DFT-r2SCAN run on Al₅N₂As₃ (I4̄m2) (remark: doubtful) finished: softest optical mode frequency at q = 0 (negative if unstable) = 79.92 1/cm
revTPSS run on gillespite (BaFeSi₄O₁₀) finished: isotropic modulus of rigidity = 25.9 GPa, polycrystalline Young's modulus E = 70.5 GPa, isotropic transverse contraction ratio = 0.359, elastic stiffness constant C11 = 158 GPa, elastic stiffness constant C12 = 87.7 GPa, elastic stiffness constant C13 = 56.0 GPa
r2SCAN+rVV10 run on intermetallic Ba₃Sc₂Bi₄ (C2/m) finished: mean Bader charge on barium atoms = 1.30 e, mean Bader charge on scandium atoms = 1.48 e, mean Bader charge on bismuth atoms = -1.71 e
r2SCAN+rVV10 run on C2/m SrBi2O4(100) on P63/mmc MoTe2(0001) finished: interface separation energy = 0.316 J m⁻², shortest interfacial contact distance = 3.74 Å, interfacial dipole = -0.320 eV
vdW-DF-cx run on Y2MoO6 (I-42m) finished: electron effective mass = 2.61 m_0
DFT-HSE06 run on CdZn₂₃Ga₂₄O₂₄N₂₄ (Cm) finished: calculated energy band gap = 1.70 eV
r2SCANh run on hauerite (manganese disulfide) (Pa3̄) finished: average volume per atom = 18.8 Å³ per atom [experiment: volume = 18.76 Å³/atom (diffraction)]
DFT-PBEsol run on intermetallic TaV₂W₃ (Amm2), keeping the TaNb₂W₃ lattice finished: e-ph coupling constant = 0.494, electron mean free path λ (300 K) = 6.323 nm
r2SCAN+rVV10 run on Sn₃O₂F₂ (Pnma) finished: average volume per atom = 19.9 Å³ per atom
DFT-r2SCAN run on intermetallic HfCoCuAl (P3̄m1) finished: hafnium 5d occupation number per atom = 3.2, Hf 5d-band center vs. E_F (occupied states) = -2.39 eV, cobalt 3d occupation number per atom = 7.9, Co 3d-band center vs. E_F (occupied states) = -1.90 eV, copper 3d occupation number per atom = 9.7, Cu 3d-band center vs. E_F (occupied states) = -3.72 eV
DFT-PBEsol run on In₂Al₂N₃P (Cm), under uniaxial strain of +0.5% in the [001] direction finished: softest optical mode frequency at q = 0 (negative if unstable) = 84.82 1/cm
r2SCAN+rVV10 run on orthorhombic K₂PtS₂(011)/fluorite ThO₂(111) finished: interface separation energy = 0.530 J m⁻², shortest interfacial contact distance = 2.62 Å, interfacial dipole = -0.974 eV